Simulation summary

formula  symmetry  theory  result  measured
orthorhombic Ba$_{2}$Au$_{2}$Bi  Immm  r²SCAN+rVV10  E above hull 63 meV atom⁻¹; crystal binding energy relative to isolated atoms 3.79 eV atom⁻¹; Fermi-level density of states 0.35 per eV per atom; Sommerfeld parameter γ from the bare DOS at E$_{F}$ 4.05 mJ/(mol K²); ρ 9.46 g cm⁻³; spin-orbit-corrected formation energy per atom -0.846 eV atom⁻¹  -
tetragonal PdCu$_{3}$  I4/mmm  DFT-r2SCAN  E above hull 12 meV atom⁻¹; crystal binding energy relative to isolated atoms 4.04 eV atom⁻¹; Fermi-level density of states 0.31 per eV per atom; Sommerfeld parameter γ from the bare DOS at E$_{F}$ 2.92 mJ/(mol K²); ρ 9.95 g cm⁻³  PdCu3 (disordered fcc (A1), Fm-3m): Sommerfeld coefficient 3.08 mJ/(mol K²)
YAgGe  F-43m  DFT-r2SCAN  E above hull 209 meV atom⁻¹; crystal binding energy relative to isolated atoms 4.13 eV atom⁻¹; Fermi-level density of states 0.08 per eV per atom; Sommerfeld parameter γ from the bare DOS at E$_{F}$ 0.57 mJ/(mol K²); ρ 6.57 g cm⁻³  -
tetragonal Cu$_{3}$Al  P4/mmm  DFT-r2SCAN  E above hull 11 meV atom⁻¹; crystal binding energy relative to isolated atoms 4.01 eV atom⁻¹; Fermi-level density of states 0.28 per eV per atom; Sommerfeld parameter γ from the bare DOS at E$_{F}$ 2.68 mJ/(mol K²); ρ 7.48 g cm⁻³  -
tetragonal Sr$_{4}$PdPt  P4/mmm  DFT-r2SCAN  E above hull 28 meV atom⁻¹; crystal binding energy relative to isolated atoms 3.39 eV atom⁻¹; Fermi-level density of states 0.15 per eV per atom; Sommerfeld parameter γ from the bare DOS at E$_{F}$ 2.16 mJ/(mol K²); ρ 5.34 g cm⁻³; spin-orbit-corrected formation energy per atom -0.547 eV atom⁻¹  -
orthorhombic Y$_{4}$Ni$_{13}$C$_{4}$  Cmmm  DFT-r2SCAN  E above hull 8 meV atom⁻¹; crystal binding energy relative to isolated atoms 5.45 eV atom⁻¹; Fermi-level density of states 0.44 per eV per atom; Sommerfeld parameter γ from the bare DOS at E$_{F}$ 21.8 mJ/(mol K²); ρ 7.27 g cm⁻³  -
LaYAu  P4/nmm  DFT-r2SCAN  E above hull 22 meV atom⁻¹; crystal binding energy relative to isolated atoms 4.47 eV atom⁻¹; Fermi-level density of states 0.91 per eV per atom; Sommerfeld parameter γ from the bare DOS at E$_{F}$ 6.48 mJ/(mol K²); ρ 7.90 g cm⁻³; spin-orbit-corrected formation energy per atom -0.684 eV atom⁻¹  -
Ta4Zn3  P6/mmm  DFT-r2SCAN  E above hull 0.0 meV atom⁻¹; crystal binding energy relative to isolated atoms 5.31 eV atom⁻¹; Fermi-level density of states 0.37 per eV per atom; Sommerfeld parameter γ from the bare DOS at E$_{F}$ 6.09 mJ/(mol K²); ρ 13.73 g cm⁻³; spin-orbit-corrected formation energy per atom -0.127 eV atom⁻¹  -
tetragonal Ca$_{2}$Ni$_{4}$RuGe$_{3}$  P$\bar{4}$m2  DFT-r2SCAN  E above hull 74 meV atom⁻¹; crystal binding energy relative to isolated atoms 4.47 eV atom⁻¹; Fermi-level density of states 0.58 per eV per atom; Sommerfeld parameter γ from the bare DOS at E$_{F}$ 13.6 mJ/(mol K²); ρ 6.60 g cm⁻³  -
orthorhombic YRuZn$_{2}$  Pnma  DFT-r2SCAN  E above hull 30 meV atom⁻¹; crystal binding energy relative to isolated atoms 3.68 eV atom⁻¹; Fermi-level density of states 0.52 per eV per atom; Sommerfeld parameter γ from the bare DOS at E$_{F}$ 4.92 mJ/(mol K²); ρ 7.38 g cm⁻³  -
RbPuOsO6  Imma  DFT-r2SCAN  E above hull 110 meV atom⁻¹; crystal binding energy relative to isolated atoms 5.25 eV atom⁻¹; Fermi-level density of states 0.30 per eV per atom; Sommerfeld parameter γ from the bare DOS at E$_{F}$ 6.48 mJ/(mol K²); ρ 6.91 g cm⁻³; spin-orbit-corrected formation energy per atom -2.060 eV atom⁻¹  -
tetragonal La$_{4}$Sb$_{2}$Te  I$\bar{4}$2d  r²SCAN+rVV10  E above hull 36 meV atom⁻¹; crystal binding energy relative to isolated atoms 4.99 eV atom⁻¹; Fermi-level density of states 0.97 per eV per atom; Sommerfeld parameter γ from the bare DOS at E$_{F}$ 16.03 mJ/(mol K²); ρ 6.86 g cm⁻³; spin-orbit-corrected formation energy per atom -1.417 eV atom⁻¹  -
tetragonal La$_{2}$Pt$_{4}$GaSi$_{3}$  P$\bar{4}$m2  DFT-r2SCAN  E above hull 2 meV atom⁻¹; crystal binding energy relative to isolated atoms 5.91 eV atom⁻¹; Fermi-level density of states 0.48 per eV per atom; Sommerfeld parameter γ from the bare DOS at E$_{F}$ 11.2 mJ/(mol K²); ρ 10.84 g cm⁻³; spin-orbit-corrected formation energy per atom -1.155 eV atom⁻¹  -
tetragonal YScMg$_{6}$  P4/mmm  DFT-r2SCAN  E above hull 17 meV atom⁻¹; crystal binding energy relative to isolated atoms 2.35 eV atom⁻¹; Fermi-level density of states 0.82 per eV per atom; Sommerfeld parameter γ from the bare DOS at E$_{F}$ 15.52 mJ/(mol K²); ρ 2.41 g cm⁻³  -
CoInPaS3  Cmcm  DFT-r2SCAN  E above hull 77 meV atom⁻¹; crystal binding energy relative to isolated atoms 4.85 eV atom⁻¹; Fermi-level density of states 0.22 per eV per atom; Sommerfeld parameter γ from the bare DOS at E$_{F}$ 3.06 mJ/(mol K²); ρ 6.03 g cm⁻³; spin-orbit-corrected formation energy per atom -1.121 eV atom⁻¹  -
Mn3Al2Si3  P-1  DFT-r2SCAN  E above hull 78 meV atom⁻¹; crystal binding energy relative to isolated atoms 4.10 eV atom⁻¹; Fermi-level density of states 0.31 per eV per atom; Sommerfeld parameter γ from the bare DOS at E$_{F}$ 5.84 mJ/(mol K²); ρ 4.94 g cm⁻³  -
ScZr2Ni2  P4/mbm  DFT-r2SCAN  E above hull 56 meV atom⁻¹; crystal binding energy relative to isolated atoms 5.28 eV atom⁻¹; Fermi-level density of states 0.89 per eV per atom; Sommerfeld parameter γ from the bare DOS at E$_{F}$ 10.50 mJ/(mol K²); ρ 6.48 g cm⁻³  -
rhombohedral Y$_{2}$Ni$_{3}$Si  R$\bar{3}$m  DFT-r2SCAN  E above hull 64 meV atom⁻¹; crystal binding energy relative to isolated atoms 5.02 eV atom⁻¹; Fermi-level density of states 0.55 per eV per atom; Sommerfeld parameter γ from the bare DOS at E$_{F}$ 7.80 mJ/(mol K²); ρ 6.84 g cm⁻³  -
tetragonal CaLa$_{5}$In$_{4}$  P4/mmm  DFT-r2SCAN  E above hull 94 meV atom⁻¹; crystal binding energy relative to isolated atoms 3.63 eV atom⁻¹; Fermi-level density of states 0.78 per eV per atom; Sommerfeld parameter γ from the bare DOS at E$_{F}$ 18.4 mJ/(mol K²); ρ 6.03 g cm⁻³  -
tetragonal PtCu$_{8}$  I4/mmm  DFT-r2SCAN  E above hull 5 meV atom⁻¹; crystal binding energy relative to isolated atoms 4.17 eV atom⁻¹; Fermi-level density of states 0.28 per eV per atom; Sommerfeld parameter γ from the bare DOS at E$_{F}$ 5.94 mJ/(mol K²); ρ 10.89 g cm⁻³; spin-orbit-corrected formation energy per atom -0.068 eV atom⁻¹  -
cubic AgPt$_{2}$Se$_{4}$  Fd$\bar{3}$m  DFT-r2SCAN  E above hull 61 meV atom⁻¹; crystal binding energy relative to isolated atoms 3.81 eV atom⁻¹; Fermi-level density of states 0.63 per eV per atom; Sommerfeld parameter γ from the bare DOS at E$_{F}$ 10.29 mJ/(mol K²); ρ 8.65 g cm⁻³; spin-orbit-corrected formation energy per atom -0.322 eV atom⁻¹  -
tetragonal Ba$_{9}$Mg$_{4}$N  I4/m  DFT-r2SCAN  E above hull 50 meV atom⁻¹; crystal binding energy relative to isolated atoms 2.28 eV atom⁻¹; Fermi-level density of states 0.76 per eV per atom; Sommerfeld parameter γ from the bare DOS at E$_{F}$ 25.2 mJ/(mol K²); ρ 3.51 g cm⁻³  -
hexagonal AcNi$_{2}$Ir$_{3}$  P6/mmm  DFT-r2SCAN  E above hull 0.0 meV atom⁻¹; crystal binding energy relative to isolated atoms 6.10 eV atom⁻¹; Fermi-level density of states 0.82 per eV per atom; Sommerfeld parameter γ from the bare DOS at E$_{F}$ 11.52 mJ/(mol K²); ρ 15.28 g cm⁻³; spin-orbit-corrected formation energy per atom -0.419 eV atom⁻¹  -
tetragonal Ag$_{2}$SiTe$_{4}$  I$\bar{4}$2m  r²SCAN+rVV10  E above hull 95 meV atom⁻¹; crystal binding energy relative to isolated atoms 3.00 eV atom⁻¹; Fermi-level density of states 0.66 per eV per atom; Sommerfeld parameter γ from the bare DOS at E$_{F}$ 10.78 mJ/(mol K²); ρ 5.97 g cm⁻³; spin-orbit-corrected formation energy per atom 0.018 eV atom⁻¹  -
orthorhombic Nb$_{3}$V$_{3}$Pt$_{2}$  Pmm2  DFT-r2SCAN  E above hull 32 meV atom⁻¹; crystal binding energy relative to isolated atoms 6.03 eV atom⁻¹; Fermi-level density of states 0.77 per eV per atom; Sommerfeld parameter γ from the bare DOS at E$_{F}$ 14.56 mJ/(mol K²); ρ 10.8 g cm⁻³; spin-orbit-corrected formation energy per atom -0.450 eV atom⁻¹  -
TiCu4ZnGa2  P4/mmm  DFT-r2SCAN  E above hull 72 meV atom⁻¹; crystal binding energy relative to isolated atoms 3.59 eV atom⁻¹; Fermi-level density of states 0.32 per eV per atom; Sommerfeld parameter γ from the bare DOS at E$_{F}$ 6.16 mJ/(mol K²); ρ 8.02 g cm⁻³  -
orthorhombic rhodium germanide (RhGe)  Pnma  DFT-r2SCAN  E above hull 0.0 meV atom⁻¹; crystal binding energy relative to isolated atoms 5.22 eV atom⁻¹; Fermi-level density of states 0.46 per eV per atom; Sommerfeld parameter γ from the bare DOS at E$_{F}$ 2.18 mJ/(mol K²); ρ 9.65 g cm⁻³  Sommerfeld coefficient 3.54 mJ/(mol K²) (below 6 K, from the heat capacity, on a polycrystal), density 9.7 g/cm³ (experimental, not X-ray)
Pd5Pt2Au2  P-1  DFT-r2SCAN  E above hull 51 meV atom⁻¹; crystal binding energy relative to isolated atoms 4.32 eV atom⁻¹; Fermi-level density of states 1.23 per eV per atom; Sommerfeld parameter γ from the bare DOS at E$_{F}$ 26.19 mJ/(mol K²); ρ 15.6 g cm⁻³; spin-orbit-corrected formation energy per atom -0.030 eV atom⁻¹  -
tetragonal Pd$_{14}$GaSn  P4/mmm  DFT-r2SCAN  E above hull 19 meV atom⁻¹; crystal binding energy relative to isolated atoms 4.22 eV atom⁻¹; Fermi-level density of states 0.87 per eV per atom; Sommerfeld parameter γ from the bare DOS at E$_{F}$ 33.0 mJ/(mol K²); ρ 11.52 g cm⁻³; spin-orbit-corrected formation energy per atom -0.248 eV atom⁻¹  -
orthorhombic Sc$_{3}$CoSi$_{2}$  Pnma  DFT-r2SCAN  E above hull 62 meV atom⁻¹; crystal binding energy relative to isolated atoms 5.06 eV atom⁻¹; Fermi-level density of states 0.48 per eV per atom; Sommerfeld parameter γ from the bare DOS at E$_{F}$ 6.78 mJ/(mol K²); ρ 3.90 g cm⁻³  -
monoclinic Pd$_{5}$Cu$_{2}$Au$_{5}$  C2/m  DFT-r2SCAN  E above hull 17 meV atom⁻¹; crystal binding energy relative to isolated atoms 3.90 eV atom⁻¹; Fermi-level density of states 0.41 per eV per atom; Sommerfeld parameter γ from the bare DOS at E$_{F}$ 11.6 mJ/(mol K²); ρ 14.73 g cm⁻³; spin-orbit-corrected formation energy per atom -0.121 eV atom⁻¹  -
monoclinic AuV$_{2}$Te$_{6}$  C2/m  r²SCAN+rVV10  E above hull 62 meV atom⁻¹; crystal binding energy relative to isolated atoms 3.52 eV atom⁻¹; Fermi-level density of states 0.39 per eV per atom; Sommerfeld parameter γ from the bare DOS at E$_{F}$ 8.28 mJ/(mol K²); ρ 7.42 g cm⁻³; spin-orbit-corrected formation energy per atom -0.320 eV atom⁻¹  -